Calculated properties

DFT-PBEsol predicts that CaC2 (I4/mmm) (+2.4% biaxial strain in the (100) plane, other dimensions held) has a lowest optical phonon frequency at Γ (imaginary shown as negative) of 219.9 cm^-1.
G0W0 from r2SCAN gives GeAsSe (C2/m) (start: r²SCAN) a minimum direct gap from r²SCAN-based G₀W₀ of 1.75 eV and an offset of the smallest direct gap above the band gap in G0W0 starting from r2SCAN of 0.00 eV.
DFT-r2SCAN gives NbIr4ZnB4 (P1) a net spin moment of 0.00 Bohr magnetons per atom.
DFT-r2SCAN gives Sc2CaS4 (C2/m) a mean sound velocity (Debye average) of 3.77 km/s, a fastest elastic wave speed in any crystal direction of 6.84 km/s, a minimum sound velocity over all directions of 3.02 km/s, a characteristic acoustic impedance of the polycrystalline material of 15.7 MRayl and a κ_min (Cahill, 300 K) of 0.79 W/mK.
rigid-ion Morse (force field) predicts that β-cristobalite silicon dioxide (I-42d) (at 2 GPa) has a mean atomic volume of 14.8 Å³/atom. Experiment gives SiO2 (P3221) at ambient pressure a volume of 12.55 Å³/atom (diffraction).
r2SCAN+U predicts that manganese trichloride (R-3) has a formation enthalpy of -1.17 eV atom⁻¹.
DFT-r2SCAN gives Zr2HgN (P63/mmc) a formation enthalpy of -1.15 eV atom⁻¹.
optB86b-vdW gives indium(III) sulfide (P-3m1) a formation enthalpy of -0.58 eV atom⁻¹. Experimentally, In2S3 (I41/amd) has a formation enthalpy of -356 kJ/mol.
DFT-r2SCAN predicts that Ca3YB3O9 (Ama2) has a crystal density of 3.31 g/cm3 and an energy of cohesion of 6.60 eV atom⁻¹.
PBE+SOC gives PtLi (P-6m2) an average Fermi velocity of 8.051 10⁵ m/s.
PBEsol, from the optical spectrum predicts that Pd3Si (R-3c) (wavelength: 633, thickness: 10) has a conduction-electron plasma energy of 2.11 eV.
PET-OMAD-S (machine-learned potential) predicts that Al3Pt2 (P-3m1) has an elastic constant C44 of 78.49 GPa, a ν_VRH of 0.283, an aggregate compressional wave velocity V_P of 5.075 km/s, a polycrystalline transverse sound velocity of 2.791 km/s and a Θ_D (elastic) of 368.7 K.
DFT-HSE06 predicts that Hg5Sn2F12 (P-1) has a computed VBM–CBM gap of 2.45 eV.
DFT-PBE gives Ni13Y3B2 (P6/mmm) a maximum on-site magnetic moment of 0.30 μ_B, a saturation magnetic polarisation J_s of 0.07 T, a Fermi-level spin polarization magnitude of 43 % and an energy of the lowest non-ferromagnetic order relative to the ferromagnetic state of 0.0 meV per magnetic atom. When Ni13Y3B2 (phase not stated) is measured, the saturation moment per atom is 0.0139 μB (5 K, in 5 T, weak ferromagnetism).
DFT-r2SCAN gives NaN3 (R-3m) (+2% uniaxial strain along [0001]) a computed VBM–CBM gap of 4.36 eV.
DFT-PBE predicts that BaBF4I (F-43m) (remark: doubtful) has a harmonic average of the effective mass of holes over crystal directions of 4.320 m_0.
DFT-PBE gives CeRh2In (Fm-3m) a formation enthalpy of -0.61 eV atom⁻¹.
DFT-PBEsol gives Mo2SbP (P-6m2) a ⟨ρλ⟩ (orientational average) of 10.53 10⁻¹⁶ Ω m², a resistivity–mean free path product in the basal plane of 12.86 10⁻¹⁶ Ω m², a ρλ product along [001] of 7.726 10⁻¹⁶ Ω m², a ν_VRH of 0.270, an aggregate compressional wave velocity V_P of 6.177 km/s and a polycrystalline transverse sound velocity of 3.466 km/s.
LAK gives KNa2P (Pmmn) a computed smallest direct band-gap energy E_g,dir of 0.99 eV.
r2SCAN+rVV10 gives HfMo3Mn3 (P-6m2) a crystal density of 9.98 g/cm3, an energy relative to competing phases of 107 meV/atom, an energy of cohesion of 4.99 eV atom⁻¹ and a DOS(E_F) of 0.98 per eV per atom.
r2SCAN with spin-orbit coupling gives vacancy-ordered double perovskite HfRb2Br6 a r2SCAN VBM valley splitting of 0.000 meV.
DFT-PBEsol predicts that ZnKAs (P6_3/mmc) has a G_Hill of 24.97 GPa, a Hill Young's modulus E_H of 60.66 GPa, an elastic constant C11 of 108.5 GPa, an elastic constant C12 of 32.13 GPa and an elastic constant C13 of 9.40 GPa.
DFT-PBEsol predicts that CrTiC2 (R-3m) has a formation enthalpy of -0.44 eV atom⁻¹.
DFT (LDA) gives a two-dimensional crystal of boron phosphide (P6_3/mmc) (3 layers) a cleavage energy E_cl of 0.18 J/m².